Computed values

According to HSE06, C9H8BrIOSe (space group P2_1, No. 4) has a calculated smallest valence-to-conduction band separation at the same k-point of 3.49 eV, a calculated electronic band gap E_g with SOC included of 3.46 eV and a calculated direct band gap with SOC of 3.49 eV.
According to HSE06, ScNbNi2Pb2 (space group R3m, No. 160) has a calculated smallest valence-to-conduction band separation at the same k-point of 1.30 eV.
At the HSE06 level, RbBe2AlF8 (space group R-3m, No. 166) shows a calculated smallest valence-to-conduction band separation at the same k-point of 9.18 eV and a calculated electronic band gap E_g with SOC included of 9.04 eV.
At the HSE06+D3 level, rocksalt strontium polonide shows a calculated smallest valence-to-conduction band separation at the same k-point of 2.59 eV, a calculated electronic band gap E_g with SOC included of 1.22 eV, a density of 6.55 g/cm^3 and an energy above the convex hull of competing phases of -366 meV/atom. In experiments on it, the density is 6.3 g/cm³ (halite type).
At the HSE06 level, LiMoO2(PO4) (space group P21/c) shows a calculated smallest valence-to-conduction band separation at the same k-point of 4.40 eV and a calculated electronic band gap E_g with SOC included of 4.32 eV.
At the HSE06 level, PbGeI4 (space group C2/m, No. 12) shows a calculated smallest valence-to-conduction band separation at the same k-point of 2.73 eV, a calculated electronic band gap E_g with SOC included of 2.24 eV and a calculated direct band gap with SOC of 2.24 eV.
At the HSE06 level, brannerite-type magnesium metavanadate shows a calculated smallest valence-to-conduction band separation at the same k-point of 4.17 eV and a calculated electronic band gap E_g with SOC included of 4.16 eV.
At the HSE06 level, CuP3O9 (space group P212121) shows a calculated smallest valence-to-conduction band separation at the same k-point of 2.47 eV.
According to HSE06, Ge4Te9 (space group Pca21) has a calculated smallest valence-to-conduction band separation at the same k-point of 1.12 eV, a calculated electronic band gap E_g with SOC included of 1.00 eV and a calculated direct band gap with SOC of 1.00 eV.
According to HSE06, KCaF3 (space group Pnma) has a calculated smallest valence-to-conduction band separation at the same k-point of 8.99 eV and a calculated electronic band gap E_g with SOC included of 8.96 eV. In experiments on it, the band gap is 10.86 eV.
According to HSE06, Sr4BiAsO (space group I4mm, No. 107) has a calculated smallest valence-to-conduction band separation at the same k-point of 1.71 eV.
According to HSE06, Cs3LiFeO4 (space group Cc, No. 9) has a calculated smallest valence-to-conduction band separation at the same k-point of 2.68 eV.
At the HSE06 level, Cs3Ge2Br4Cl3 (space group Imm2) shows a calculated smallest valence-to-conduction band separation at the same k-point of 1.75 eV and a calculated electronic band gap E_g with SOC included of 1.70 eV.
At the HSE06 level, Y(SeO3)F (space group P21/m) shows a calculated smallest valence-to-conduction band separation at the same k-point of 5.60 eV and a calculated electronic band gap E_g with SOC included of 5.49 eV.
At the r2SCAN+rVV10 level, C15H19N (space group P-1, No. 2) shows a calculated smallest valence-to-conduction band separation at the same k-point of 3.73 eV.
At the HSE06 level, C3H12N12O3 (space group P-1, No. 2) shows a calculated smallest valence-to-conduction band separation at the same k-point of 4.58 eV and a calculated electronic band gap E_g with SOC included of 4.49 eV.
According to HSE06, NaDyCu2F8 (space group I422, No. 97) (remark: 4f levels left out) has a calculated smallest valence-to-conduction band separation at the same k-point of 5.67 eV.
According to HSE06, C6H14Mn2N2O10P2 (space group P2_1/c, No. 14) has a calculated smallest valence-to-conduction band separation at the same k-point of 3.83 eV.
According to HSE06, Sm2Fe2O3Se2 (space group I4/mmm, No. 139) (remark: 4f levels left out) has a calculated smallest valence-to-conduction band separation at the same k-point of 2.97 eV.
According to HSE06, NaCuAl2Se4 (space group I-42m, No. 121) has a calculated smallest valence-to-conduction band separation at the same k-point of 2.24 eV and a calculated electronic band gap E_g with SOC included of 2.20 eV.
According to HSE06, BaCu3GaS4 (space group P3_221, No. 154) has a calculated smallest valence-to-conduction band separation at the same k-point of 2.36 eV and a calculated electronic band gap E_g with SOC included of 2.35 eV. Experiment gives it a band gap of 2.2 eV (UV-vis diffuse reflectance).
According to r2SCAN, Np2O2S (space group P-3m1, No. 164) has a calculated smallest valence-to-conduction band separation at the same k-point of 0.99 eV and a calculated electronic band gap E_g with SOC included of 0.74 eV.
According to HSE06, nickel(II) perrhenate (space group C2/m, No. 12) has a calculated smallest valence-to-conduction band separation at the same k-point of 4.84 eV and a calculated electronic band gap E_g with SOC included of 4.66 eV.
According to HSE06, Sr3LaBi3 (space group P2_13, No. 198) has a calculated smallest valence-to-conduction band separation at the same k-point of 1.11 eV, a calculated electronic band gap E_g with SOC included of 0.53 eV and a calculated direct band gap with SOC of 0.55 eV.